DFT results

crystal; space group; system; observed; functional; remark; result
CoTiP2O8; P1; -; -; r²SCAN+U; -; "ΔE_hull 22 meV atom⁻¹; theoretical density 3.40 g/cm^3"
CeRb2TeO6; Fm-3m; -; -; r²SCAN shifted to the HSE06 gap; -; "RI (long-wavelength limit) 2.00; optical dielectric constant 4.01; optical constant n at 589 nm 2.08; V-number 16; photon energy at which the direct absorption coefficient reaches 1 μm⁻¹ 3.47 eV; computed E_onset − Eg 0.36 eV"
Ga2ZnGeAsP3; Cmc2_1; -; -; DD-RSH-CAM with spin-orbit coupling; -; computed electronic band gap 1.81 eV
Al5Mn3; Cmmm; -; -; r²SCAN; -; "Mn 3d partial density of states at the Fermi level per eV per Mn atom 0.57; Al 3p partial density of states at the Fermi level per eV per Al atom 0.14"
SnCo6Hf; P4/mmm; -; -; GGA-PBEsol; -; E_f -0.04 eV atom⁻¹
TaSnGaS5; P1; -; -; r²SCAN+rVV10; -; cell volume per atom 22.8 A^3/atom
Pt2TeSe; R3m; -; -; HSE06; -; computed fundamental gap including spin–orbit effects 0.00 eV
CuErS2; Pnma; Cu self-interstitial, in the growth that favours it most; -; r²SCAN with HSE06 band edges; further charges may be stable; defect formation energy ΔHD,q (q = +1, EF = EV) -0.64 eV
CsCl-type CsBr; Pm-3m; -; highest zone-centre phonon 76.39 cm⁻¹ (measured phonon dispersion); vdW-DF-cx; without LO-TO splitting; highest phonon wavenumber at q = 0 (without LO–TO splitting) 74 cm^-1
Ni2Rb3CsO4; Amm2; -; -; r²SCAN50; -; cell volume per atom 23.3 A^3/atom
CoGdSi; P4/nmm; -; -; GGA-PBEsol; -; net spin moment 2.41 μB/atom
VTiS2; P6_3/mmc; -; -; r²SCAN; -; net spin moment 0.00 μB/atom
FeBaKO3; Cmce; -; -; r²SCAN+U and HSE06; -; highest polar longitudinal optical phonon frequency 783 cm^-1
Cu2LaP2; P-3m1; -; -; r²SCAN; -; ⟨ε2^inter⟩ (800–2500 nm) 11
R-3 ZnPdF6(01-12) on R3m InGaZnO4(11-20); -; -; -; r²SCAN+rVV10 with HSE06 band edges; -; "Ev(film) - Ev(substrate) -2.56 eV; Ec(film) - Ec(substrate) -1.65 eV"
Ag3TcBr2Cl6; C2/m; -; -; r²SCAN+rVV10; -; net spin moment 0.17 μB/atom
ScTlSb2O8; Cmmm; -; -; r²SCAN shifted to the HSE06 gap; -; "RI (long-wavelength limit) 2.03; optical dielectric constant 4.12; optical constant n at 589 nm 2.09; long-wavelength birefringence 0.131; birefringence at a wavelength of 589 nm 0.130; photon energy at which the direct absorption coefficient reaches 1 μm⁻¹ 3.49 eV"
Lu5Bi3S12; P21/m; -; -; r²SCAN+rVV10; -; incompressibility 37 GPa
CrSbSe; P2_13; -; -; r²SCAN; -; "single-crystal elastic constant C11 155 GPa; single-crystal elastic constant C12 34.7 GPa; single-crystal elastic constant C44 44.0 GPa"
amorphous HfAl2O5; -; interstitial F, mean over sites; -; HSE06; "this method missed its lab check; a learned potential made the glass"; "vertical charge transition level above the VBM, charge 0 to -1 3.08 eV; vertical charge transition level below the CBM, charge 0 to -1 2.69 eV"
Ru3LaSi2; P6/mmm; -; -; r²SCAN; -; "ε2^inter(0.5 eV) 28; ε2^inter(0.75 eV) 45; ε2^inter(1 eV) 27; ε2^inter(1.25 eV) 13; ε2^inter(1.5 eV) 14; ε2^inter(2 eV) 19"
Fe2NbZr2; Immm; -; -; GGA-PBEsol; -; min. optical phonon freq. at Γ (imag. as negative) 98.13 cm^-1
monoclinic Bi2O3; -; substitutional N impurity at the O site, site 4e at 0.28 0.2 0.21, in the growth that favours it most; -; r²SCAN with HSE06 band edges; -; E_form (EF at midgap) 2.64 eV
Ca2LaInO; P4/mmm; -; -; r²SCAN; -; "small-sphere absorption in water over the 400–700 nm range 20 μm²/μm³; small-sphere absorption in water over the 700–1350 nm range 5.5 μm²/μm³"